Values from experiment

[measured] TiAg (γCuTi type (B11), P4/nmm, 4 atoms per cell, converted to the accepted unit cell): volume of the conventional unit cell = 68.54 Å³, or 17.14 Å³ per atom
[measured] YIr2B2 (Fddd, Z = 8, diffraction): volume of the conventional unit cell = 576 Å³, or 14.40 Å³ per atom
[measured] EuCuO2 (R-3m, hexagonal axes, 12 atoms per cell, powder XRD): volume of the conventional unit cell = 195 Å³, or 16.25 Å³ per atom
[measured] GdN (rocksalt, Fm-3m, Z = 4): volume of the conventional unit cell = 123.5 Å³, or 15.44 Å³ per atom
[measured] Mg3Al8FeSi6 (P-62m, Z = 1, diffraction): volume of the conventional unit cell = 300.6 Å³, or 16.70 Å³ per atom
[measured] CaTbF6 (P42/m, Z = 2, 293 K, diffraction): volume of the conventional unit cell = 214.1 Å³, or 13.38 Å³ per atom
[measured] TiNiSn (F-43m, Z = 4, diffraction): volume of the conventional unit cell = 209.7 Å³, or 17.47 Å³ per atom
[measured] BaRh2P2 (ThCr2Si2-type tetragonal, I4/mmm, 10 atoms per cell, single crystal, single-crystal X-ray diffraction): volume of the conventional unit cell = 194.3 Å³, or 19.43 Å³ per atom
[measured] C12H12CdI2N6 (P-1, 33 atoms per cell, 296 K, diffraction): volume of the conventional unit cell = 408.1 Å³, or 12.37 Å³ per atom
[measured] DyMg (CsCl type, Pm-3m, Z = 1, 298 K): volume of the conventional unit cell = 53.84 Å³, or 26.92 Å³ per atom
[measured] K3Zn2F7 (Sr3Ti2O7 type, I4/mmm, 24 atoms per cell): volume of the conventional unit cell = 350.3 Å³, or 14.60 Å³ per atom
[measured] Ni2ScSbO6 (R3, hexagonal axes, 30 atoms per cell, powder, 20 K, synchrotron X-ray diffraction): volume of the conventional unit cell = 323.4 Å³, or 10.78 Å³ per atom
[measured] ZnCr2O4 (Fd-3m, Z = 8, 298 K, diffraction): volume of the conventional unit cell = 577.8 Å³, or 10.32 Å³ per atom
[measured] SrPd (Cmcm, Z = 4): volume of the conventional unit cell = 214.2 Å³, or 26.77 Å³ per atom
[measured] AgI (wurtzite, P63mc, 4 atoms per cell, 93 K): volume of the conventional unit cell = 136.1 Å³, or 34.02 Å³ per atom
[measured] SrVO3 (perovskite, Pm-3m, 5 atoms per cell, powder diffraction): volume of the conventional unit cell = 56.67 Å³, or 11.33 Å³ per atom
[measured] EuTa2O6 (Pmmm, 9 atoms per cell, diffraction): volume of the conventional unit cell = 117.2 Å³, or 13.02 Å³ per atom
[measured] ThAl3 (P63/mmc, Z = 2): volume of the conventional unit cell = 168.5 Å³, or 21.07 Å³ per atom
[measured] CsPbCl3 (Pnma, Z = 4, 295 K, powder XRD): volume of the conventional unit cell = 702.1 Å³, or 35.11 Å³ per atom
[measured] Ca4Al6WO16 (I-43m, Z = 2, diffraction): volume of the conventional unit cell = 801.8 Å³, or 14.85 Å³ per atom
[measured] Ba5P3BrO12 (P63/m, Z = 2, 293 K, diffraction): volume of the conventional unit cell = 710.7 Å³, or 16.92 Å³ per atom
[measured] GdMg3 (Fm-3m, Z = 4, diffraction): volume of the conventional unit cell = 390.6 Å³, or 24.41 Å³ per atom
[measured] PbSe (Fm-3m, Z = 4, 298 K): volume of the conventional unit cell = 229.7 Å³, or 28.71 Å³ per atom
[measured] Na2Mn3Cl8 (R-3m, hexagonal axes, 39 atoms per cell, diffraction): volume of the conventional unit cell = 943.3 Å³, or 24.19 Å³ per atom